First-principles data

## bismuth telluroiodide (#62)
r²SCAN results
electronic permittivity: 10.30
observed: BiTeI (P3m1): electronic permittivity = 19 (in the basal plane)

## SnGeSe3 (#36)
r²SCAN results
electronic permittivity: 8.33

## V2O5 (P1)
r²SCAN results
electronic permittivity: 5.67
lowest optical vibration: 49 cm⁻¹
highest vibration at Γ, with the longitudinal shift: 1091 cm⁻¹
largest principal Born charge of V: 9.42 e
largest principal refractive index: 2.63
observed: V2O5 (Pmmn): electronic permittivity = 4

## NaAlS2 (sodium aluminum sulfide) (#140)
r²SCAN results
electronic permittivity: 4.25
lowest optical vibration: 72 cm⁻¹
highest vibration at Γ, with the longitudinal shift: 506 cm⁻¹
frequency of Na in step with its own copies: 123 cm⁻¹